Q: What unit-cell volume has been measured for EuGePd (P21/c, 12 atoms per cell, diffraction)?
A: 266.1 Å³.

Q: What unit-cell volume has been measured for CaWO4 (scheelite, I41/a, Z = 4)?
A: 314.2 Å³.

Task: give the experimental result for La2O3 (La2O3 type, P-3m1, 5 atoms per cell).
Answer: unit-cell volume 83.1 Å³

Q: What unit-cell volume has been measured for Al5C3N (hexagonal, P63mc, Z = 2)?
A: 202 Å³.

Q: What unit-cell volume has been measured for LaFeO3 (orthorhombic perovskite, Pnma, Z = 4, Pnma setting, powder X-ray diffraction)?
A: 242.9 Å³.

Task: give the experimental result for C2H4B4N (C2/c, 88 atoms per cell, 173 K, diffraction).
Answer: unit-cell volume 939.4 Å³

Task: give the experimental result for KCa9MnP7O28 (R3c, hexagonal axes, 276 atoms per cell, diffraction).
Answer: unit-cell volume 3479 Å³

Q: What unit-cell volume has been measured for Nd4Ge3S12 (rhombohedral R3c, R3c, Z = 6, hexagonal axes)?
A: 2558 Å³.

Q: What unit-cell volume has been measured for LaCo2P2 (tetragonal layered ThCr2Si2-type, I4/mmm, 10 atoms per cell, powder, diffraction)?
A: 160.7 Å³.

Q: What unit-cell volume has been measured for Cd3Ga2Ge3O12 (garnet, Ia-3d, Z = 8, X-ray diffraction)?
A: 1811 Å³.

Q: What unit-cell volume has been measured for Fe2RuGe (alloy, disordered inverse Heusler (XA, Hg2CuTi type), F-43m, 16 atoms per cell, 300 K, neutron powder diffraction)?
A: 203.2 Å³.

Q: What unit-cell volume has been measured for Ba2YCu3O6 (P4/mmm, Z = 1, diffraction)?
A: 177 Å³.

Task: give the experimental result for Cs4GeP4Se12 (Pca21, Z = 4, 293 K, diffraction).
Answer: unit-cell volume 2689 Å³

Task: give the experimental result for ScAlAg2 (Fm-3m, Z = 4).
Answer: unit-cell volume 282.8 Å³

Task: give the experimental result for CdAgF4 (KBrF4 type, I4/mcm, Z = 4).
Answer: unit-cell volume 317.6 Å³

Task: give the experimental result for NiGa2S4 (trigonal layered, P-3m1, 7 atoms per cell).
Answer: unit-cell volume 136.7 Å³